r2SCAN gives orthorhombic Au6 Pd6 Y1 in No. 71 a small-sphere absorption in water over the 400–700 nm range of 20 μm²/μm³ and a small-sphere absorption in water over the 700–1350 nm range of 5.7 μm²/μm³.

r2SCAN gives the (10-10) surface of V2CAs in P63/mmc (ending in As (out of V2As) over 2 V (out of V2As) and 2 C) a Δz of surface As (positive away from the slab center) of 0.20 Å.

r2SCAN predicts that orthorhombic In3 Mg2 Y1 in No. 65 has a density of 5.67 g/cm^3, an energy relative to the most stable decomposition products of 15 meV per atom, an energy of cohesion of 2.83 eV per atom and a DOS at E_F of 0.37 per eV per atom.

r2SCAN predicts that tetragonal Hf1 Ru4 Y3 in No. 123 has an Y 4d orbital occupancy per atom of 2.1, a mean energy of the filled yttrium 4d states measured from the Fermi level of -1.85 eV, a Hf 5d orbital occupancy per atom of 2.8, a mean energy of the filled hafnium 5d states measured from the Fermi level of -2.34 eV, a Ru 4d orbital occupancy per atom of 7.5 and a mean energy of the filled ruthenium 4d states measured from the Fermi level of -1.63 eV.

HSE06 gives tetragonal Cl7 Cs3 Pd2 in No. 139 a calculated electronic band gap of 1.95 eV.

r2SCAN predicts that trigonal B2 La3 Pd9 Pt1 in No. 164 has a free-carrier plasma frequency of 2.74 eV, a Fermi velocity v_F (rms) of 4.01 ×10⁵ m/s, a ρ·λ of 28.4 ×10⁻¹⁶ Ω m², a minimum plasma frequency of 2.55 eV, a highest plasma frequency ω_p in any direction of 3.08 eV and a ρλ along the most favorable axis of 23.5 ×10⁻¹⁶ Ω m².

r²SCAN+U gives monoclinic Ca2 Fe1 Mo1 O6 in No. 12 a magnetic moment of 0.00 μ_B/atom. When Ca2 Fe1 Mo1 O6 (B-site ordered monoclinic double perovskite, P21/c) is measured, the saturation moment per atom is 0.36 μB (ceramic, 5 K, SQUID magnetometry).

r2SCAN gives hexagonal Ag2 Ba1 In9 in No. 191 a Ba 5p orbital occupancy per atom of 6.0, a mean energy of the filled barium 5p states measured from the Fermi level of -14.84 eV, an Ag 4d orbital occupancy per atom of 9.7, a mean energy of the filled silver 4d states measured from the Fermi level of -5.82 eV, an In 5s orbital occupancy per atom of 1.3 and a mean energy of the filled indium 5s states measured from the Fermi level of -5.11 eV.

r2SCAN gives orthorhombic Nb4 Ta1 W3 in No. 53 a reflectance at a wavelength of 450 nm of 54 %, a reflectance at a wavelength of 550 nm of 56 %, a reflectance at a wavelength of 633 nm of 57 % and a reflectance at a wavelength of 650 nm of 58 %.

r²SCAN+rVV10 predicts that monoclinic Pd1 Ta1 Te2 in No. 14 has a free-carrier plasma frequency of 1.78 eV, a Fermi velocity v_F (rms) of 2.97 ×10⁵ m/s, a ρ·λ of 49.9 ×10⁻¹⁶ Ω m², a minimum plasma frequency of 1.05 eV, a highest plasma frequency ω_p in any direction of 2.59 eV and a ρλ along the most favorable axis of 26.3 ×10⁻¹⁶ Ω m².

HSE06+D3 predicts that monoclinic Br1 Cl2 Tl1 in No. 8 (at 4.5 gigapascals) has an average volume per atom of 25.0 A^3/atom.

HSEsol predicts that hexagonal Al1 In2 N3 in No. 186 has a ΔH_f of -0.44 eV per atom.

HISS gives tetragonal Bi4 Cd2 Pb1 Sn1 in No. 82 an average volume per atom of 38.1 A^3/atom.

r2SCAN gives rhombohedral Co6 Nb3 Ta4 in No. 166 an average volume per atom of 14.2 A^3/atom.

r²SCAN+rVV10 predicts that a neutral S vacancy (next to 3 Nb) in PtNb2S4Se2 in C2/m (27-atom cell, from the pure elements) has an energy of formation of 2.18 eV.

r²SCAN+rVV10 gives monoclinic Cs7 Fe4 Te8 in No. 9 an average QTAIM atomic volume of Cs of 41.2 Å^3, an average QTAIM atomic volume of Fe of 13.9 Å^3 and an average QTAIM atomic volume of Te of 52.2 Å^3.

r2SCAN gives tetragonal Co1 Nb2 Pt1 in No. 123 a ΔH_f of -0.36 eV per atom.

HSE06 predicts that Sr2MnTeO6 in Fm-3m (remark: not the ground state) has a lowest zone-center optical phonon frequency (negative if imaginary) of -146.0 1/cm.

r²SCAN+rVV10 gives Tl2Hg2Cd4Te7 in P42nm a ΔH_f of -0.34 eV per atom.

r2SCAN gives monoclinic Mo1 O6 Sr3 in No. 14 an electron Fröhlich parameter α_e of 3.24, a binding energy of the electron polaron of 216 meV, a m*_pol (electron) of 2.4 m0 and an effective LO phonon energy ħω_LO of 64 meV.

SOGGA predicts that tetragonal Ga2 Se2 Te1 in No. 109 has a calculated electronic band gap of 1.53 eV.

r2SCAN gives trigonal C4 Si1 Ti2 V1 in No. 156 (uniaxial strain ∥ [11-20]: -0.5%) a calculated electronic band gap of 0.00 eV.

r2SCAN gives the Cu 2p core level of orthorhombic Cu2GeSe3 in Imm2 (reference: copper, in space group 225) a binding energy below the Fermi energy of 932.45 eV, a binding energy shift ΔE_B of -0.25 eV, an initial-state BE shift of -0.89 eV and a final-state contribution to the CLS of 0.64 eV.

r²SCAN+rVV10 gives Pr9Sb5O5 in P4/n a C11 of 155 GPa, a C12 of 52.1 GPa, a C13 of 31.5 GPa, a C33 of 165 GPa, a C44 of 26.6 GPa and a C66 of 37.9 GPa.

HSE06 predicts that Fr2RbLuF6 in Fm-3m has a calculated electronic band gap of 7.77 eV.

r2SCAN predicts that tetragonal Ir4 La2 Si3 Ta1 in No. 115 has an interband part of Im ε(ω) at a photon energy of 0.5 eV of 49, an interband part of Im ε(ω) at a photon energy of 0.75 eV of 33, an interband part of Im ε(ω) at a photon energy of 1 eV of 30, an interband part of Im ε(ω) at a photon energy of 1.25 eV of 20, an interband part of Im ε(ω) at a photon energy of 1.5 eV of 18 and an interband part of Im ε(ω) at a photon energy of 2 eV of 13.

r²SCAN+rVV10 gives a selenium dopant on a phosphorus site (Se_P) in monoclinic As3 In4 P1 in No. 6 (1 out of 4) (remark: doubtful: it includes the strain energy of another functional's geometry) a substitution energy of -0.03 eV.

r2SCAN predicts that Hf7TiO16 in P-1 has a C24 of 24.4 GPa, a C25 of -0.1 GPa, a C26 of 35.4 GPa, a C34 of 7.5 GPa, a C35 of 3.3 GPa and a C36 of 32.6 GPa.

HSE06 gives tetragonal As1 F1 Ra1 Zn1 in No. 129 a calculated minimum vertical gap between the valence and conduction bands of 0.86 eV, a calculated E_g (with SOC) of 0.71 eV and a calculated lowest direct energy gap with spin–orbit effects of 0.71 eV.

r²SCAN+rVV10 predicts that orthorhombic As1 Ba1 Ca1 Mg1 Sb1 in No. 36 has an energy above hull (E_hull) of 8 meV per atom, an energy of cohesion of 3.66 eV per atom, a density of 4.34 g/cm^3 and an E_form (SOC) of -1.234 eV per atom.

PBEsol predicts that Mo2C in P-3m1 has a N(E) within ~0.2 eV of E_F of 0.484 states/eV per atom and an average band velocity magnitude at E_F of 6.240 10⁵ m/s.

r²SCAN+D3(BJ) gives trigonal Al3 Ga5 Se5 Te3 in No. 156 (applied [11-20]–[1-100] shear of +2.4%) an electron effective mass of 0.51 m0.